First-principles data

compound, space group, case, functional, result, lab value
VMo2N3, "R32, rhombohedral", -, PBEsol+DMFT, electronic heat capacity coefficient γ 9.492 mJ/(mol K²), -
FeV2Se4, "Cm, monoclinic", -, DFT-r2SCAN, vibrational entropy (50 K) 20.3 J/(mol K); vibrational entropy (100 K) 74.9 J/(mol K); vibrational entropy (200 K) 168.0 J/(mol K); vibrational entropy (298 K) 231.7 J/(mol K); vibrational entropy (600 K) 349.3 J/(mol K); vibrational entropy (1000 K) 438.2 J/(mol K), -
Ca2Ag5Ga3, "Cmc21, orthorhombic", -, DFT-r2SCAN, energy above hull 76 meV/atom; cohesive energy 2.95 eV/atom; states at Fermi level 0.37 per eV per atom; unenhanced Sommerfeld coefficient 8.7 mJ/(mol K²); density 6.91 g/cm³, -
CaRhIr, Cmcm, -, "r2SCAN, harmonic, at constant volume", harmonic heat capacity at 298 K by r2SCAN 71.1 J/(mol K), -
Ti6Mn9Ga2Si, "P6322, hexagonal", "double counting: fixed, bands: pbesol, kelvin: 600", PBEsol+DMFT at 600 K with a fixed double counting, "magnetic ions' share of the states at the poorer edge of the gap by DMFT, taken as 0 if there is no gap or a wide band sets it 0.00 %; electronic heat capacity coefficient by DMFT 52 mJ/(mol K²)", -
Fe2Ni2Ir, "C2/m, monoclinic", -, DFT-r2SCAN, energy above hull 76 meV/atom; cohesive energy 5.23 eV/atom; states at Fermi level 0.56 per eV per atom; unenhanced Sommerfeld coefficient 6.55 mJ/(mol K²); density 11.61 g/cm³; formation energy with spin-orbit coupling -0.083 eV/atom, -
Y2Fe3Ge5, "Ibam, orthorhombic", -, DFT-r2SCAN, energy above hull 63 meV/atom; cohesive energy 4.56 eV/atom; states at Fermi level 0.40 per eV per atom; unenhanced Sommerfeld coefficient 9.4 mJ/(mol K²); density 7.08 g/cm³, -
Co3NiAl3, "R3m, rhombohedral", "(11-20) slab, 4.0 Å film", PBEsol+DMFT, electronic heat capacity coefficient γ 171.99 mJ/(mol K²), -
YGaSi, "Imma, orthorhombic", -, DFT-r2SCAN, isochoric heat capacity (50 K) 19.2 J/(mol K); isochoric heat capacity (100 K) 42.9 J/(mol K); isochoric heat capacity (200 K) 62.1 J/(mol K); isochoric heat capacity (298 K) 68.4 J/(mol K); isochoric heat capacity (600 K) 73.2 J/(mol K); isochoric heat capacity (1000 K) 74.1 J/(mol K), -
rock-salt TaC, -, -, DFT-r2SCAN, volume at 300 K 11.20 Å³/atom; density at 300 K 14.30 g/cm³; static bulk modulus 339 GPa; bulk modulus at 0 K 333 GPa; bulk modulus at 300 K 329 GPa; heat capacity at constant pressure at 300 K 38.0 J/(mol K), "volume 11.04 Å³/atom (diffraction), density 14.65 g/cm³ (NaCl type, X-ray), bulk modulus 283 GPa (rock salt, single crystal, from measured single-crystal elastic constants), heat capacity 8.79 cal/(mol K) (298 K)"
Mn2NiZn, P4mm, -, DFT-r2SCAN, energy above hull 23 meV/atom; cohesive energy 3.32 eV/atom; states at Fermi level 0.49 per eV per atom; unenhanced Sommerfeld coefficient 4.64 mJ/(mol K²); density 7.49 g/cm³, -
Pd2Sn-based alloy with site fractions of 2/16 Ni on the Pd sublattice and 4/8 Sb on the Sn sublattice, -, -, DFT-r2SCAN, volume change on forming from the elements -13.8 %; heat of formation -0.442 eV/atom; energy above competing phases 0.042 eV/atom, -
Y5TaN6, "C2/m, monoclinic", -, DFT-r2SCAN, energy above hull 29 meV/atom; cohesive energy 6.60 eV/atom; states at Fermi level 0.19 per eV per atom; unenhanced Sommerfeld coefficient 5.4 mJ/(mol K²); density 7.20 g/cm³; formation energy with spin-orbit coupling -1.828 eV/atom, -
CoSn2, "Fm-3m, cubic", -, PET-OMAD-S (machine-learned potential), mean linear thermal expansion coefficient at 300 K 15.53 10⁻⁶/K; mean Grüneisen parameter at 300 K 2.263; heat capacity at constant pressure at 300 K 73.92 J/(mol K); entropy at 298.15 K 108.63 J/(mol K), -
ordered Sr0.5Ca0.5S, "P4/nmm, tetragonal", -, r2SCAN+rVV10, isochoric heat capacity (50 K) 11.0 J/(mol K); isochoric heat capacity (100 K) 29.4 J/(mol K); isochoric heat capacity (200 K) 43.0 J/(mol K); isochoric heat capacity (298 K) 46.6 J/(mol K); isochoric heat capacity (600 K) 49.0 J/(mol K); isochoric heat capacity (1000 K) 49.6 J/(mol K), -
Sc3NiRh2, "P4/mmm, tetragonal", -, DFT-r2SCAN, energy above hull 10 meV/atom; cohesive energy 5.46 eV/atom; states at Fermi level 0.48 per eV per atom; unenhanced Sommerfeld coefficient 6.78 mJ/(mol K²); density 6.80 g/cm³, -